Computed values

PBEsol predicts that VPt2Al (Fm-3m) has a V/N of 14.5 A^3/atom.

r2SCAN+U gives Ca2MnTiO6 (P2_1/c) a V/N of 10.7 A^3/atom.

PBEsol predicts that Sc2PdAg (Fm-3m) has a V/N of 18.4 A^3/atom.

r²SCAN predicts that Sc3Hf4ZrN8 (R-3m) has a V/N of 11.6 A^3/atom.

r²SCAN predicts that CuPd2F6 (P42/mnm) has a V/N of 13.0 A^3/atom.

r2SCAN+rVV10 predicts that NiCr2Te2 (Ibam) has a V/N of 20.5 A^3/atom.

r²SCAN predicts that alpha-Hg2Te2O7 has a V/N of 13.7 A^3/atom. Measurements on it find a volume of 13.35 Å³/atom (diffraction).

PBEsol predicts that NaKSe (Cmme) has a V/N of 34.2 A^3/atom. Experiment gives NaKSe (Pnma) a volume of 28.00 Å³/atom (diffraction).

r2SCAN+rVV10 gives V2MoSe2S4 (P3m1) a V/N of 19.2 A^3/atom.

PET-OMAD-S (machine-learned potential) gives LiGaTe2 (I4/mcm) a V/N of 25.3 A^3/atom.

PBEsol gives TiNi2Al (I4/mmm) a V/N of 12.4 A^3/atom.

PBEsol gives Na2La4Ta2S11O (P1) (external pressure of 4.5 GPa) a V/N of 20.4 A^3/atom.

r2SCAN+rVV10 predicts that Pb3CdSe4 (R-3m) has a V/N of 27.2 A^3/atom.

PBEsol predicts that HgSb2SeSCl2 (Cm) (-1% equibiaxial strain in (100)) has a V/N of 26.4 A^3/atom.

r2SCAN+rVV10 predicts that Rb5AgO2S (P4/mmm) has a V/N of 31.0 A^3/atom.

r2SCAN+rVV10 predicts that CsK2SbS4 (I-42m) has a V/N of 34.4 A^3/atom.